First-principles data

Crystal	Space group	Functional	Remark	Result	expt.
AgCd2GaO4	I-42m	HSE06 hybrid DFT	-	calculated least direct gap 1.26 eV; calculated band gap with spin-orbit coupling 1.06 eV	-
K3ThF7	Cm	HSE06 hybrid DFT	-	calculated least direct gap 8.22 eV; calculated band gap with spin-orbit coupling 7.88 eV; calculated least direct gap with spin-orbit coupling 7.96 eV	-
CeRhSe3	Pnma	HSE06 hybrid DFT	-	calculated least direct gap 0.74 eV	-
GeTe2	I-42d	HSE06 hybrid DFT	-	calculated least direct gap 1.59 eV	-
hexagonal LaBr3	-	AM05	-	calculated least direct gap 3.13 eV	band gap = 5.9 eV
h-TmFeO3	-	HSE06 hybrid DFT	4f levels left out	calculated least direct gap 3.05 eV	-
Tl3InTiGeO10	Pmc2_1	HSE06 hybrid DFT	-	calculated least direct gap 2.13 eV; calculated band gap with spin-orbit coupling 2.08 eV; density 8.56 g/cm³; energy above competing phases 16 meV/atom	-
SmNpN2Te	P2_1/m	HSE06 hybrid DFT	4f levels left out	calculated least direct gap 0.86 eV	-
RbAu(N3)4	C2/c	r2SCAN meta-GGA	-	calculated least direct gap 1.84 eV; calculated band gap with spin-orbit coupling 1.75 eV	-
Ra2CeO4	Pbam	HSE06 hybrid DFT	-	calculated least direct gap 4.08 eV; calculated band gap with spin-orbit coupling 3.76 eV; calculated least direct gap with spin-orbit coupling 3.82 eV	-
β-Ga2Se3	Cc	BEEF-vdW	-	calculated least direct gap 0.99 eV	band gap = 1.98 eV (β, 300 K, electrical)
LiYCoF6	P4_2nm	HSE06 hybrid DFT	-	calculated least direct gap 5.25 eV	-
CaCu2GeSe4	I-42m	r2SCAN meta-GGA	-	calculated least direct gap 1.03 eV	-
chalcopyrite MgSnP2	-	HSE06+D3	-	calculated least direct gap 2.26 eV; density 3.55 g/cm³; energy above competing phases 21 meV/atom	-
Cu3Co3Te2O12	I213	HSE06 hybrid DFT	-	calculated least direct gap 2.86 eV; calculated band gap with spin-orbit coupling 2.59 eV	-
CsAgSiO3	C2/m	HSE06 hybrid DFT	-	calculated least direct gap 3.64 eV; calculated band gap with spin-orbit coupling 3.63 eV	-